DFT results

We ran revPBE on cubic Laves phase yttrium dialuminide and found that its K_0 is 77 GPa. As measured, it has a bulk modulus of 80 GPa. We ran r2SCAN on Mn₃B (I-4) and found that its average atomic basin volume of manganese from Bader analysis is 10.4 Å3 and its average atomic basin volume of boron from Bader analysis is 9.6 Å3. When ordered Cd₀.₅Hg₀.₅Se (R3m) is calculated with vdW-DF2, the lowest Γ-point phonon frequency excluding acoustic modes (imaginary reported as negative) is 15.63 1/cm. We ran HSE06 on Li₂BiPaO₆ (R-3) and found that its calculated smallest valence-to-conduction band separation at the same k-point is 3.67 eV, its calculated band gap including spin-orbit coupling is 3.19 eV and its calculated lowest direct energy gap with spin–orbit effects is 3.63 eV. We ran PBEsol+DMFT on LaMoO₄ (C2/c) and found that its largest persistent d-electron local moment in the paramagnet is 0.839 μB, its largest equal-time local magnetic moment of any d shell is 1.637 μB and its effective mass enhancement is 3.228. We ran r2SCAN on ScHf₃N (Pmn2₁) and found that its intermediate-to-maximum principal plasma frequency ratio is 0.83, its solar absorption efficiency of a flat surface is 47 %, its visible light transmittance of a film 200 nm thick is 0.00 %, its plasmonic FOM (−Re ε/Im ε) at 555 nm is 0.00, its power reflection coefficient at 555 nm is 48 % and its reflectance contrast between polarisations at 555 nm is 8 points. We ran r2SCAN on KNa4CuO2S (P4/mmm) and found that its energy spacing of the two uppermost valence bands is 0.00 eV. We ran r²SCANh on alpha-Na2B4O7 (P-1) and found that its ΔE_f is -2.55 eV/atom. When it is measured, the formation enthalpy is -3291 kJ/mol (triclinic, 298 K). We ran r2SCAN on Ca6RuGa2 (P-62m) and found that its C11 is 55.5 GPa, its C12 is 21.8 GPa, its C13 is 28.0 GPa, its C33 is 52.9 GPa and its C44 is 26.8 GPa. When WV₂C (Cmcm) is calculated with PBEsol, the D(E) averaged from about 0.2 eV below to about 0.2 eV above E_F is 0.483 states/eV per atom. We ran r2SCAN on zinc replacing palladium (Zn_Pd) (next to 2 Pd, 6 Ru and 4 Ta) in Ta₂Ru₃Pd₃ (Pmmm) (1 out of 12) and found that its D(E) averaged from about 0.4 eV below to about 0.4 eV above E_F is 0.667 states/eV per atom. We ran r2SCAN on CsAg₃F₆ (P1) and found that its principal EFG component V_zz at the Cs site is -4.91 ×10²¹ V/m², its η of the EFG at Cs is 0.39, its absolute value of the nuclear quadrupole coupling constant of cesium is 0.407 MHz and its highest zero-field quadrupole resonance frequency of the Cs nuclei is 0.086 MHz. When a neutral vacancy on the sulfur sublattice (V_S) (site 7 of 7) in ordered Mg₀.₅Zn₀.₅S₀.₈₇₅Se₀.₁₂₅ (Pm) (32-atom supercell, elemental reference states) is calculated with PBEsol, the formation enthalpy is 3.94 eV. When a random alloy of Ca0.125Sr0.875V4O9 (P4/n) is calculated with r²SCAN+U, the mean absolute spin magnetic moment within V atomic spheres is 0.70 μB. When Al₂B₃P₄As (R3m) is calculated with LDA, the calculated electronic band gap is 0.38 eV. When PtS2 on Mo0.25W0.75S2 is calculated with r²SCAN+rVV10, the interface binding energy is 16.1 meV/Å², the interlayer distance is 3.41 Å and the interface dipole is 0.0182 eV. When BaTiSeS₂ (C222₁) is calculated with r2SCAN (remark: elastically unstable), the C44 is -0.4 GPa, the C55 is -5.8 GPa and the C66 is 16.5 GPa. When TiCuSn (I4/mmm) is calculated with r2SCAN, the interband ε_2 at 3 eV is 15 and the interband ε_2 at 5 eV is 11. We ran r²SCAN+U on BaW₂O₆ (C2/m) and found that its principal EFG component V_zz at the Ba site is -7.47 ×10²¹ V/m², its η of the EFG at Ba is 0.41, its absolute value of the nuclear quadrupole coupling constant of barium is 42.6 MHz, its highest zero-field quadrupole resonance frequency of the Ba nuclei is 21.9 MHz, its principal EFG component V_zz at the W site is 15.6 ×10²¹ V/m² and its η of the EFG at W is 0.69. When ordered CdS₀.₅Te₀.₅ (R3m) is calculated with r2SCAN, the calculated electronic band gap is 0.46 eV. We ran r²SCAN+rVV10 on R-3m MgCN2(01-12) on P63/mmc BaAgSb(0001), fit 2 and found that its work of separation is 0.329 J/m², its shortest film–substrate distance is 2.89 Å and its interface dipole is 0.233 eV. We ran PBEsol on Cd₄Zn₃S₅Te₂ (R3m) ((0001) plane strained biaxially by +1%) and found that its lowest Γ-point phonon frequency excluding acoustic modes (imaginary reported as negative) is 17.83 1/cm. We ran r2SCAN on La₄CoBi (C2/c) and found that its volume is 31.5 A^3/atom. We ran r2SCAN on CuInSn₂ (R3m) and found that its ρ × λ (worst axis) is 14.9 ×10⁻¹⁶ Ω m². When Pt(111) on a bixbyite-structured In₂O₃(110) substrate is calculated with r²SCAN+rVV10 (remark: this method failed a lab check: a work of adhesion's change between two substrates), the work of separation is 1.75 J/m² and the W_ad (capped at 2γ_metal) is 1.75 J/m². When InGa₄N₄Sb (Imm2) is calculated with PBEsol, the volume is 14.6 A^3/atom. We ran r²SCAN+rVV10 on chalcopyrite In₀.₅Al₀.₅As (I-42d) and found that its average on-site harmonic force constant for indium is 136 N/m, its average on-site harmonic force constant for aluminum is 158 N/m and its average on-site harmonic force constant for arsenic is 166 N/m. When Pt₇InSi₂ (I4/mmm) is calculated with r2SCAN, the platinum 5d density of states at the Fermi energy per eV per platinum atom is 0.23, the indium 5s density of states at the Fermi energy per eV per indium atom is 0.060, the indium 5p density of states at the Fermi energy per eV per indium atom is 0.18 and the silicon 3p density of states at the Fermi energy per eV per silicon atom is 0.18. When C16H10CdN4S4 (C2) is calculated with rVV10, the volumetric mass density is 1.955 g/cm³, the average nearest-neighbour interatomic distance is 1.274 Å, the lattice constant a is 23.54 Å, the cell length b is 4.624 Å, the length of lattice vector c is 8.236 Å and the lattice angle β of the conventional cell is 109.0 deg. We ran PBEsol on Sr₂CaWO₆ (C2/m) and found that its volume is 13.7 A^3/atom. When Sr2CaWO6 (P21/c) is measured, the volume is 13.84 Å³/atom (293 K, diffraction). We ran r²SCAN+rVV10 shifted to the HSE06 gap on Rb₄Au₂BiP (Amm2) and found that its long-wavelength refractive index is 2.65, its optical permittivity ε_opt is 7.01, its RI at 589 nm is 3.49, its optical birefringence (λ → ∞) is 0.507, its birefringence Δn at 589 nm is 0.606 and its energy at which direct absorption first reaches 1 per micrometre is 2.07 eV. When AgCu (P4/mmm) is calculated with AM05, the K_0 is 135 GPa.